{"formula": "orthorhombic FeSe2", "xc": "DFT (PBE)", "G_iso [GPa]": 92.7, "isotropic modulus of elasticity E [GPa]": 221, "isotropic Poisson ratio ν": 0.192, "elastic constant C11 [GPa]": 218, "elastic constant C12 [GPa]": 43.4, "elastic constant C13 [GPa]": 83.6}
{"formula": "B2 AlNi", "sg": "Pm-3m", "xc": "revPBE", "G_iso [GPa]": 70.0, "isotropic modulus of elasticity E [GPa]": 182, "isotropic Poisson ratio ν": 0.302, "elastic constant C11 [GPa]": 199, "elastic constant C12 [GPa]": 131, "elastic constant C13 [GPa]": 131, "measured": "shear modulus 71.5 GPa (B2, 298 K), Young's modulus 195 GPa (single crystal, scanning acoustic microscopy and depth-sensing indentation), Poisson's ratio 0.313 (298 K), C11 204.6 GPa (single crystal), C12 143.2 GPa (single crystal)"}
{"formula": "CsCl-type FeTi", "xc": "r2SCAN+D4", "G_iso [GPa]": 118, "isotropic modulus of elasticity E [GPa]": 299, "isotropic Poisson ratio ν": 0.262, "elastic constant C11 [GPa]": 430, "elastic constant C12 [GPa]": 98.7, "elastic constant C13 [GPa]": 98.7, "measured": "C11 310 GPa (B2 (CsCl type), ultrasonic resonance and velocity), C12 86 GPa (B2 (CsCl type), ultrasonic resonance and velocity)"}
{"formula": "fcc Sr", "xc": "optB88-vdW", "G_iso [GPa]": 7.36, "isotropic modulus of elasticity E [GPa]": 18.5, "isotropic Poisson ratio ν": 0.259, "elastic constant C11 [GPa]": 15.8, "elastic constant C12 [GPa]": 11.4, "elastic constant C13 [GPa]": 11.4, "measured": "shear modulus 6.08 GPa, Young's modulus 15.69 GPa (fcc), Poisson's ratio 0.284, C11 17 GPa (from measured phonon spectra), C12 12.04 GPa (from measured phonon spectra)"}
{"formula": "Cr2GeC MAX phase", "sg": "P63/mmc", "xc": "vdW-DF2", "G_iso [GPa]": 66.4, "isotropic modulus of elasticity E [GPa]": 172, "isotropic Poisson ratio ν": 0.294, "elastic constant C11 [GPa]": 217, "elastic constant C12 [GPa]": 106, "elastic constant C13 [GPa]": 88.9, "measured": "shear modulus 80 GPa (211 MAX phase), Young's modulus 245 GPa, Poisson's ratio 0.29 (211 MAX phase)"}
{"formula": "AlCr2C MAX phase", "xc": "optB88-vdW", "G_iso [GPa]": 129, "isotropic modulus of elasticity E [GPa]": 309, "isotropic Poisson ratio ν": 0.204, "elastic constant C11 [GPa]": 342, "elastic constant C12 [GPa]": 71.6, "elastic constant C13 [GPa]": 99.2, "measured": "shear modulus 116 GPa (sample of density 5.1 g/cm3), Young's modulus 288 GPa, Poisson's ratio 0.2"}
{"formula": "Mn2Al3Si3O14H3", "sg": "P21/m", "xc": "vdW-DF3-opt2", "G_iso [GPa]": 78.3, "isotropic modulus of elasticity E [GPa]": 198, "isotropic Poisson ratio ν": 0.264, "elastic constant C11 [GPa]": 223, "elastic constant C12 [GPa]": 90.9, "elastic constant C13 [GPa]": 84.6}
{"formula": "FeGdO3", "sg": "Pnma", "xc": "r2SCANh", "G_iso [GPa]": 90.6, "isotropic modulus of elasticity E [GPa]": 236, "isotropic Poisson ratio ν": 0.301, "elastic constant C11 [GPa]": 302, "elastic constant C12 [GPa]": 147, "elastic constant C13 [GPa]": 149}
{"formula": "β-AlCo", "xc": "hybrid DFT (HSE06)", "G_iso [GPa]": 125, "isotropic modulus of elasticity E [GPa]": 277, "isotropic Poisson ratio ν": 0.105, "elastic constant C11 [GPa]": 251, "elastic constant C12 [GPa]": 49.6, "elastic constant C13 [GPa]": 49.6, "measured": "Young's modulus 300 GPa"}
{"formula": "cubic ZrBaO3", "sg": "Pm-3m", "xc": "r2SCANh", "G_iso [GPa]": 103, "isotropic modulus of elasticity E [GPa]": 257, "isotropic Poisson ratio ν": 0.244, "elastic constant C11 [GPa]": 327, "elastic constant C12 [GPa]": 88.0, "elastic constant C13 [GPa]": 88.0, "measured": "shear modulus 103 GPa (cubic perovskite), Young's modulus 243 GPa, Poisson's ratio 0.237 (polycrystal, 96% dense, 298 K)"}
{"formula": "åkermanite (MgCa2Si2O7)", "xc": "BLYP", "G_iso [GPa]": 28.0, "isotropic modulus of elasticity E [GPa]": 75.4, "isotropic Poisson ratio ν": 0.345, "elastic constant C11 [GPa]": 128, "elastic constant C12 [GPa]": 88.6, "elastic constant C13 [GPa]": 40.5, "measured": "C11 175 GPa (295 K, piezoelectric resonance), C13 66 GPa (295 K, piezoelectric resonance)"}